Calculated properties

r2SCAN run on TaNb3V (space group C2/m) finished: energy above hull = 66 meV/atom, cohesive energy = 6.36 eV/atom, states at Fermi level = 1.07 per eV per atom, unenhanced Sommerfeld coefficient = 12.55 mJ/(mol K²), density = 9.76 g/cm³, formation energy with spin-orbit coupling = 0.022 eV/atom
r2SCAN run on Ir3Ge7 (space group Im-3m) finished: vibrational entropy (50 K) = 24 J/(mol K), vibrational entropy (100 K) = 100 J/(mol K), vibrational entropy (200 K) = 233 J/(mol K), vibrational entropy (298 K) = 324 J/(mol K), vibrational entropy (600 K) = 493 J/(mol K), vibrational entropy (1000 K) = 619 J/(mol K)
r2SCAN+rVV10 run on BaPdBi (space group P63/mmc) finished: energy above hull = 6 meV/atom, cohesive energy = 3.91 eV/atom, states at Fermi level = 0.88 per eV per atom, unenhanced Sommerfeld coefficient = 6.18 mJ/(mol K²), density = 8.03 g/cm³, formation energy with spin-orbit coupling = -0.829 eV/atom
r2SCAN+rVV10 run on S55As45 glass (remark: a learned potential made the glass) finished: vibrational entropy at 300 K = 4.13 k_B per atom, zero-point energy = 36.6 meV/atom
PBEsol+DMFT run on Nb2Ga (space group I4/mmm) finished: electronic heat capacity coefficient γ = 8.739 mJ/(mol K²)
r2SCAN, harmonic, at constant volume run on ZrMoN (space group P4/nmm) finished: harmonic heat capacity at 298 K by r2SCAN = 61.8 J/(mol K)
r2SCAN+rVV10 run on Ag3PuBr8 (space group R-3m) finished: energy above hull = 20 meV/atom, cohesive energy = 2.96 eV/atom, states at Fermi level = 0.62 per eV per atom, unenhanced Sommerfeld coefficient = 17.6 mJ/(mol K²), density = 5.79 g/cm³, formation energy with spin-orbit coupling = -0.877 eV/atom
r2SCAN run on Y3Mg3Zn8 (space group Immm) finished: energy above hull = 16 meV/atom, cohesive energy = 2.42 eV/atom, states at Fermi level = 0.49 per eV per atom, unenhanced Sommerfeld coefficient = 16.2 mJ/(mol K²), density = 5.35 g/cm³
r2SCAN+rVV10 run on Te66As22Se12 glass (remark: a learned potential made the glass) finished: vibrational entropy at 300 K = 5.85 k_B per atom, zero-point energy = 19.2 meV/atom
r2SCAN run on Bi8Rh8O27 (space group R3m) finished: energy above hull = 5 meV/atom, cohesive energy = 4.34 eV/atom, states at Fermi level = 0.42 per eV per atom, unenhanced Sommerfeld coefficient = 42.6 mJ/(mol K²), density = 9.13 g/cm³, formation energy with spin-orbit coupling = -1.044 eV/atom
r2SCAN run on Pt5GaBi (space group P4/mmm) finished: energy above hull = 84 meV/atom, cohesive energy = 5.06 eV/atom, states at Fermi level = 0.31 per eV per atom, unenhanced Sommerfeld coefficient = 5.11 mJ/(mol K²), density = 17.04 g/cm³, formation energy with spin-orbit coupling = -0.203 eV/atom
r2SCAN run on BiRuO4 (space group C2/c) finished: isochoric heat capacity (50 K) = 21.6 J/(mol K), isochoric heat capacity (100 K) = 51.0 J/(mol K), isochoric heat capacity (200 K) = 94.2 J/(mol K), isochoric heat capacity (298 K) = 117.0 J/(mol K), isochoric heat capacity (600 K) = 139.8 J/(mol K), isochoric heat capacity (1000 K) = 145.8 J/(mol K)
r2SCAN run on V6RhAl (space group Pm-3) finished: energy above hull = 40 meV/atom, cohesive energy = 4.92 eV/atom, states at Fermi level = 0.92 per eV per atom, unenhanced Sommerfeld coefficient = 17.36 mJ/(mol K²), density = 6.72 g/cm³
r2SCAN run on Ba6AgAu5 (space group Immm) finished: energy above hull = 30 meV/atom, cohesive energy = 3.36 eV/atom, states at Fermi level = 0.87 per eV per atom, unenhanced Sommerfeld coefficient = 24.6 mJ/(mol K²), density = 8.27 g/cm³, formation energy with spin-orbit coupling = -0.666 eV/atom
r2SCAN run on Na4Al3Ge3O12Cl (space group P-43n) finished: isochoric heat capacity (50 K) = 76 J/(mol K), isochoric heat capacity (100 K) = 193 J/(mol K), isochoric heat capacity (200 K) = 338 J/(mol K), isochoric heat capacity (298 K) = 419 J/(mol K), isochoric heat capacity (600 K) = 520 J/(mol K), isochoric heat capacity (1000 K) = 552 J/(mol K)
r2SCAN, harmonic, at constant volume run on Ti3N5 (space group P4/nmm) finished: harmonic heat capacity at 298 K by r2SCAN = 146.4 J/(mol K)
PET-OMat, harmonic, on a structure that the potential relaxed and DFT didn't run on Ba3Ni2O5 (space group Cmcm) finished: ratio of the lowest phonon gap's upper edge to its lower (1 if there is no gap) by a learned potential = 1, zero-point energy by a learned potential = 41.8 meV per atom, vibrational entropy at 298 K by a learned potential = 302 J/(mol K)
r2SCAN run on TbRhSi3 (space group I4mm) finished: energy above hull = 6 meV/atom, states at Fermi level = 0.29 per eV per atom, unenhanced Sommerfeld coefficient = 3.40 mJ/(mol K²), density = 6.82 g/cm³
r2SCAN run on Ca3CuGa2 (space group Pnma) finished: energy above hull = 37 meV/atom, cohesive energy = 3.01 eV/atom, states at Fermi level = 0.60 per eV per atom, unenhanced Sommerfeld coefficient = 8.52 mJ/(mol K²), density = 3.54 g/cm³
r2SCAN run on BaPt3P (space group P4/nmm) finished: energy above hull = 35 meV/atom, cohesive energy = 5.35 eV/atom, states at Fermi level = 0.47 per eV per atom, unenhanced Sommerfeld coefficient = 5.60 mJ/(mol K²), density = 12.84 g/cm³, formation energy with spin-orbit coupling = -0.806 eV/atom
r2SCAN run on half-Heusler HoNiSb finished: isochoric heat capacity (50 K) = 24.9 J/(mol K), isochoric heat capacity (100 K) = 53.4 J/(mol K), isochoric heat capacity (200 K) = 68.4 J/(mol K), isochoric heat capacity (298 K) = 72.0 J/(mol K), isochoric heat capacity (600 K) = 74.1 J/(mol K), isochoric heat capacity (1000 K) = 74.7 J/(mol K)
PBEsol+DMFT run on Nb2WS6 (space group C2/m) finished: electronic heat capacity coefficient γ = 6.381 mJ/(mol K²)
PBEsol+DMFT at 600 K with a fixed double counting, paramagnetic run on C54 titanium disilicide finished: paramagnet's gap by DMFT = 0.0 eV, mass enhancement by DMFT = 1.11, electronic heat capacity coefficient γ by DMFT, per formula unit = 2.9 mJ/(mol K²), largest instantaneous local moment along one axis by DMFT = 1.64 μB, paramagnet's largest lasting local moment along one axis by DMFT = 0.07 μB; vs lab value: band gap 0 eV (face-centred orthorhombic, a metal, no gap), Sommerfeld coefficient 3.36 mJ/(mol K²) (from 1.6 to 22 K, from the heat capacity, on a single crystal)
r2SCAN run on Sr3UZr2N6 (space group C2/m) finished: energy above hull = 1 meV/atom, cohesive energy = 5.79 eV/atom, states at Fermi level = 0.22 per eV per atom, unenhanced Sommerfeld coefficient = 6.4 mJ/(mol K²), density = 7.06 g/cm³, formation energy with spin-orbit coupling = -1.556 eV/atom